First-principles data

[r²SCAN] hexagonal U3Co13B2 [P6/mmm, no. 191]: site magnetic moment (max.) = 2.22 μB, saturation magnetization = 0.38 T, absolute spin polarisation at the Fermi level = 61 %
[SevenNet-l3i5 (machine-learned potential)] zinc blende ZnS: volume per atom = 20.2 Å^3/atom; vs expt.: volume = 20.51 Å³/atom (diffraction)
[HSE06, with the vacuum from r2SCAN+rVV10] (111) double perovskite LiBa2ReO6 surface [Fm-3m, no. 225]: HSE06 depth of the valence band maximum below the vacuum level = 5.52 eV, surface electron affinity χ calculated with HSE06 = 2.28 eV
[r²SCAN] rhombohedral V3SiB4 [R-3m, no. 166]: density ρ = 4.94 g/cm3, E_compound − E_competing phases = 122 meV/atom, crystal binding energy relative to isolated atoms = 6.07 eV atom⁻¹, DOS(E_F) = 0.41 per eV per atom
[PET-OMAD, anharmonic (SCPH), on a structure that the potential relaxed and DFT didn't] HgIn2S4 [Fd-3m], temperature: 300: MLIP-based SCPH lowest static phonon frequency of the superlattice at 300 K = 30 cm^-1, lowest static phonon frequency among unit-cell-doubling modes at 300 K from SCPH using a machine-learning interatomic potential = 30 cm^-1, lowest static optical phonon frequency at Γ, if that mode is polar (SCPH, ML potential, 300 K) = 43 cm^-1, vibrational contribution to the free energy at 300 K by SCPH with a machine-learned force field (MLFF) = -26.0 meV/atom, dynamical stabilization temperature (SCPH, machine-learned potential) = 0.0 K
[r²SCAN] orthorhombic Fe2NiB3 [Cmcm, no. 63] (remark: doubtful: it includes the strain energy of another functional's geometry): formation energy = -0.23 eV atom⁻¹
[r²SCAN] HoB2 [P6/mmm]: formation energy = -0.68 eV atom⁻¹
[rev-vdW-DF2] trigonal Sr4Ca2Se3Cl6 [P31m, no. 157]: density ρ = 3.42 g/cm3
[GFN1-xTB (tight binding)] 6H-carborundum [P6_3mc, no. 186], +1.6% uniaxial strain along [0001]: strain energy = 3.731 meV/atom, tension-positive uniaxial stress = 6.593 GPa
[PET-OMAD-S (machine-learned potential)] face-centered cubic iridium, at 8 GPa: polycrystalline longitudinal sound velocity = 5.838 km/s, S-wave velocity of the polycrystalline material = 3.464 km/s, θ_D from the mean sound velocity = 476.5 K; vs expt.: Ir (Fm-3m) at ambient pressure: longitudinal speed of sound = 5.38 km/s (298 K), Debye temperature = 420 K (calorimetric, fit of specific heat); Ir (fcc, Fm-3m) at ambient pressure: transverse speed of sound = 3050 m/s
[r²SCAN] BeWN2 [R3m]: density ρ = 10.34 g/cm3, crystal binding energy relative to isolated atoms = 6.25 eV atom⁻¹
[r2SCAN+rVV10] α-Pb2BiVO6: volume per atom = 16.0 Å^3/atom; vs expt.: Pb2BiVO6 (Pc): volume = 16.36 Å³/atom (diffraction)